Simulation summary

SnPtSe4 [Imma] by PET-OMat-S (machine-learned potential) => atomic volume 26.4 A^3/atom
CrMn2Co3 [Cmmm] by r2SCAN => atomic volume 11.5 A^3/atom
Heusler Co2NbAl by r2SCAN+rVV10 => atomic volume 13.0 A^3/atom
carbon oxysulfide [R3m] by r2SCAN+rVV10 => atomic volume 20.3 A^3/atom
MgScCuAg3 [R3m] by r2SCAN-L => atomic volume 18.2 A^3/atom
CdBe4Te5 [I-4] by HSE06+D3 => atomic volume 23.3 A^3/atom
Cs3Ca2F7 [P4/mmm] by r2SCAN+rVV10 => atomic volume 19.8 A^3/atom
CaFeCoSi2 [I-4m2] by PET-OMat-S (machine-learned potential) => atomic volume 15.3 A^3/atom
Ca2Pd4GeSi3 [P-4m2] by r2SCAN => atomic volume 17.8 A^3/atom
SrZnAg [P-6m2] by LDA => atomic volume 23.6 A^3/atom
geikielite (MgTiO3) [R-3] by PBE+D3 => atomic volume 10.3 A^3/atom [measured: volume 10.26 Å³/atom (diffraction)]
CrCm2N4 [Pnma] by r2SCAN => atomic volume 13.5 A^3/atom
Cs2NaGaI4 [P2/m] by HSE06 => atomic volume 46.4 A^3/atom
(InxGa1−x)2O3 (x = 0.375) [R-3c], randomly substituted solid solution by r2SCAN => atomic volume 10.8 A^3/atom
Y2AlSn2 [P4/mbm] by r2SCAN => atomic volume 25.2 A^3/atom
ordered Cs0.25Rb0.25K0.5SrBi [I4mm], +0.8% (001) biaxial strain by PBEsol => atomic volume 46.5 A^3/atom